Simulation summary

When Os2EuP2 [#139] is calculated with PBEsol, the majority-spin plasma energy is 2.4 eV, the e–ph coupling parameter λ_maj of majority-spin electrons is 0.13, the Drude plasma energy ħω_p in the minority-spin channel is 2.7 eV, the minority-spin DOS at EF is 0.19 per eV per atom and the minority-spin electron-phonon coupling constant λ is 0.40.
When Ta2WSiC4 [P3m1] (+1.6% biaxial strain in the (0001) plane) is calculated with r2SCAN, the lattice constant a is 3.303 angstrom, the cell parameter along the c axis is 11.07 angstrom, the ρ is 9.875 g/cc, the avg. NN distance rNN is 1.985 angstrom, the smallest first-neighbour distance of carbon is 1.911 angstrom and the longest center-to-vertex distance in the C coordination polyhedron is 2.158 angstrom.
We ran r²SCAN+rVV10 on a NdN(100) (Fm-3m)/Li3As(0001) (P6_3/mmc) junction and found that its interface separation energy is 1.26 J/m², its shortest film–substrate distance is 1.93 angstrom and its interfacial dipole is 0.21 eV.
We ran r2SCAN on Pd5Mg2 [#15] and found that its interband imaginary permittivity ε″ at 0.5 eV is 62, its interband imaginary permittivity ε″ at 0.75 eV is 47, its interband imaginary permittivity ε″ at 1 eV is 38, its interband imaginary permittivity ε″ at 1.25 eV is 30, its interband imaginary permittivity ε″ at 1.5 eV is 26 and its interband imaginary permittivity ε″ at 2 eV is 19.
When Ti2PdZn [I4/mmm] is calculated with r2SCAN, the ΔEf is -0.36 eV/atom.
When ordered In0.5Al0.5N [#156] (-1.5% axial strain in the [0001] direction) is calculated with HSE06, the computed Eg^dir is 1.857 eV. Experiment gives In0.5Al0.5N (alloy, wurtzite, P63mc) an optical gap of 2.56 eV (film, sputtered on sapphire, degenerate n-type 10^20-10^21 cm-3, Burstein-Moss shifted).
We ran r²SCAN+rVV10 on C15H15FN2OS [#9] and found that its shortest C–S bond length is 1.73 angstrom.
When W3FeLi4O12 [#3] is calculated with HSE06, the maximum absolute site-projected moment within Fe spheres is 3.44 μB.
We ran r²SCAN+D3(BJ) on ordered Na0.5Li0.5CuS [#44] and found that its V/N is 15.8 Å³ per atom.
When Cs2Cd2SnTe4 [C2/m] is calculated with PET-MAD-S 1.6 (machine-learned potential), the lowest zone-center optical phonon frequency (negative if imaginary) is 23.90 cm^-1.
When CaSi2 [P63mc] is calculated with r2SCAN, the luminous transmittance of a 10 nm thick film is 33 %, the hyperbolic window width is 0.00 eV and the mean imaginary dielectric constant ε₂ due to interband transitions at wavelengths of 800 to 2500 nm is 1.8.
When YMgScSe4 [Imma] is calculated with r²SCAN+rVV10, the E_hull is 13 meV atom⁻¹, the cohesive energy per atom is 4.92 eV/atom and the ρ is 4.29 g/cc.
We ran r²SCAN and r²SCAN+rVV10 on WMo3Se2S6 [P3m1] and found that its refractive index n⊥ for polarisation normal to c is 3.845 and its refractive index nc (E ∥ c) is 2.437.
When a Bi2Te3(0001) (R-3m)/SnSb2Te4(0001) (R-3m) junction is calculated with r²SCAN+rVV10, the interface separation energy is 0.32 J/m² and the shortest film–substrate distance is 3.89 angstrom.
We ran r2SCAN on Ir2Sm3Si2 [#63] and found that its shortest Ir–Si bond length is 2.45 angstrom and its shortest Sm–Ir bond length is 2.97 angstrom.
When TiHgCu2S4 [#111] is calculated with r2SCAN, the V/N is 22.7 Å³ per atom.
We ran PBEsol+DMFT on Mo_W (site 1 of 2) in SnVW2S8 [#8] (1-in-4 replacement) and found that its largest local d moment surviving at long times in the paramagnet is 0.386 μB and its largest instantaneous d-shell moment m_inst is 1.853 μB.
We ran PBEsol on Zr2Hf2N3 [#12] and found that its compression modulus is 222 GPa.
We ran r²SCAN+SOC on holes in SnO [Pca21] and found that its (PF/τ)_max (300 K) is 7.6 ×10¹⁰ W/(m K² s), its (PF/τ)_max (600 K) is 19 ×10¹⁰ W/(m K² s) and its (PF/τ)_max (900 K) is 32 ×10¹⁰ W/(m K² s).
When the (10-10) face of Y2BaS3 [#164] (slab thickness = 6.9 Å) is calculated with PBEsol, the WF is 3.72 eV.
When Y2PdAs2 [P63mc] is calculated with PBEsol (remark: without LO-TO splitting), the highest phonon wavenumber at q = 0 (without LO–TO splitting) is 229 cm^-1.
When Br vacancy in K2(OH)Br [P21/m] (in the growth that favours it most) is calculated with r²SCAN with HSE06 band edges, the defect formation energy with EF halfway between the VBM and CBM is -1.01 eV.
We ran r²SCAN with HSE06 band edges on Zn vacancy in MgZn7O8 [Cm] (site 2a at 0.09 0 0.67, in the growth that favours it most) and found that its formation energy at the VBM for charge state +2 is 4.07 eV, its formation energy at the VBM for charge state +1 is 4.39 eV, its formation energy at the VBM for charge state -1 is 5.36 eV and its formation energy at the VBM for charge state -2 is 6.92 eV.
When calcium molybdate (CaMoO4) [#141] (T = 300 K) is calculated with r2SCAN, the lattice thermal conductivity κL in the a direction is 2.9 W/mK, the lattice contribution to the b-axis thermal conductivity is 2.9 W/mK and the LTC along the c-axis is 2.3 W/mK. Experimentally, CaMoO4 (I41/a) has a thermal conductivity of 3.95 W/(m K) (in the basal plane, 295 K, quoted from Flournoy and Brixner 1965) and a thermal conductivity of 3.82 W/(m K) (along c, 295 K, quoted from Flournoy and Brixner 1965).